First-principles data

HSE06 predicts that Tl4VF7 (C2/m) has a calculated minimum direct band gap of 3.55 eV and a calculated SOC-corrected band gap of 3.50 eV.
HSE06 gives ordered Hg₀.₅Zn₀.₅Se (#8) a calculated minimum direct band gap of 0.90 eV, a calculated SOC-corrected band gap of 0.81 eV and a calculated min. direct gap (incl. SOC) of 0.81 eV.
r2SCAN+rVV10 predicts that C₂H₅CuO₄P (#14) has a calculated minimum direct band gap of 1.87 eV.
HSE06 predicts that ordered Ga₁.₅Al₀.₅O₃ (#148) has a calculated minimum direct band gap of 5.42 eV and a calculated SOC-corrected band gap of 5.21 eV. When Ga1.5Al0.5O3 (alloy, monoclinic beta, C2/m) is measured, the band gap is 5.15 eV (film, XPS energy loss onset).
HSE06 gives HfTe₃O₈ (#206) a calculated minimum direct band gap of 5.32 eV, a mass per unit volume of 6.11 g/cm3 and a decomposition energy ΔEd (compound minus competing phases) of -25 meV per atom.
r2SCAN0 predicts that Rb₃Ba₂WReSiO₁₂ (#2) has a calculated minimum direct band gap of 3.81 eV, a mass per unit volume of 4.57 g/cm3 and a decomposition energy ΔEd (compound minus competing phases) of 79 meV per atom.
r2SCAN+rVV10 gives Cs₂HBr (#160) a calculated minimum direct band gap of 3.31 eV.
HSE06 gives ZnBe2Te3 (Imm2) a calculated minimum direct band gap of 2.91 eV and a calculated SOC-corrected band gap of 2.35 eV.
HSE06 gives PdAsSe (#60) a calculated minimum direct band gap of 1.25 eV.
HSE06 predicts that Zn₃Mo₂O₉ (#11) has a calculated minimum direct band gap of 4.87 eV, a mass per unit volume of 4.20 g/cm3 and a decomposition energy ΔEd (compound minus competing phases) of -2 meV per atom.
HSE06 predicts that SiO₂ (#4) has a calculated minimum direct band gap of 1.65 eV. Experimentally, SiO2 (P42/mnm) has an optical gap of 8.75 eV (single crystal, 290 K, optical absorption threshold).
HSE06 predicts that PaOICl (#160) has a calculated minimum direct band gap of 2.14 eV.
HSE06 predicts that BaCaGeO₄ (#62) has a calculated minimum direct band gap of 5.54 eV.
HSE06 gives Y₂CF₂ (#186) a calculated minimum direct band gap of 1.86 eV.
HSE06 predicts that Sr₃Tm₂UP₆ (#12) (remark: 4f levels left out) has a calculated minimum direct band gap of 1.43 eV, a calculated SOC-corrected band gap of 1.22 eV and a calculated min. direct gap (incl. SOC) of 1.25 eV.
HSE06 predicts that Sr₂SnSe₃ (#15) has a calculated minimum direct band gap of 2.17 eV, a calculated SOC-corrected band gap of 2.12 eV and a calculated min. direct gap (incl. SOC) of 2.14 eV.
HSE06 predicts that KBrCl₃ (#1) has a calculated minimum direct band gap of 3.63 eV and a calculated SOC-corrected band gap of 3.53 eV.
HSE06 predicts that CoGaTeO₆ (#15) has a calculated minimum direct band gap of 2.33 eV and a calculated SOC-corrected band gap of 2.32 eV.
HSE06 gives ordered Cs₀.₅Rb₀.₅Se (#189) a calculated minimum direct band gap of 2.10 eV, a calculated SOC-corrected band gap of 1.91 eV and a calculated min. direct gap (incl. SOC) of 2.01 eV.
HSE06 gives ZrS4Cl6 (P-1) a calculated minimum direct band gap of 2.21 eV and a calculated SOC-corrected band gap of 2.20 eV.
HSE06 gives BaZn₂V₂O₈ (#148) a calculated minimum direct band gap of 4.75 eV and a calculated SOC-corrected band gap of 4.69 eV.
HSE06 gives C₁₇H₁₄O₂ (#9) a calculated minimum direct band gap of 2.69 eV and a calculated SOC-corrected band gap of 2.69 eV.
HSE06 predicts that MgIn₂N₂ (#166) has a calculated minimum direct band gap of 1.12 eV and a calculated SOC-corrected band gap of 1.05 eV.
HSE06 gives RbYbBr₃ (#62) a calculated minimum direct band gap of 3.06 eV, a calculated SOC-corrected band gap of 2.42 eV and a calculated min. direct gap (incl. SOC) of 2.42 eV.